DFT results

With PBEsol, we obtain for B1 CaTe (+1% (001) biaxial strain) a bulk modulus K of 38 GPa. In experiments on unstrained CaTe (rocksalt, Fm-3m), the bulk modulus is 41.8 GPa.
Calculations on TaTe4 [P4/mcc] with PET-OMat-S (machine-learned potential) yield a bulk modulus K of 31 GPa.
Calculations on rock-salt NaCl [Fm-3m] with PET-OMat-S (machine-learned potential) yield a bulk modulus K of 24 GPa. Experiment gives NaCl (Fm-3m) a bulk modulus of 24 GPa (300 K).
With PBE, we obtain for InAu2Mg [Fm-3m] a bulk modulus K of 84 GPa.
With r²SCAN+rVV10, we obtain for Sc2GeF8 [Pm] a bulk modulus K of 63 GPa.
With PBEsol, we obtain for 4H-Ge [P63/mmc] (started as P63/mmc) a bulk modulus K of 66 GPa. When Ge (diamond cubic, Fd-3m) is measured, the bulk modulus is 75.8 GPa.
Calculations on antiperovskite Sc3BPb with PET-OMAD-S (machine-learned potential) yield a bulk modulus K of 80 GPa.
Calculations on B2 AlRu with PBEsol yield a bulk modulus K of 221 GPa. In experiments on AlRu (Pm-3m), the bulk modulus is 208 GPa.